K4CdAs2 (No. 166); PBE; V/N: 39.5 Å³/atom [experiment: volume = 38.42 Å³/atom (diffraction)]
Ni3Ga3Ge4 (No. 229), non-spin-polarized; r2SCAN; V/N: 14.9 Å³/atom
SnSi3 (No. 115); PBEsol; VRH shear modulus G: 45.97 GPa; polycrystalline Young's modulus (Hill): 114.7 GPa; elastic constant C11: 143.3 GPa; elastic constant C12: 30.44 GPa; elastic constant C13: 52.76 GPa; elastic constant C33: 122.0 GPa
Na (Im-3m); PBEsol; ρ: 1.052 g/cm^3; average nearest-neighbour interatomic distance: 3.612 Å; cell parameter a: 4.171 Å; ⟨d⟩ from the Na site to its 8 NNs: 3.612 Å [experiment: density = 0.97 g/cm³ (β, bcc, 293 K), a = 4.23 Å (bcc)]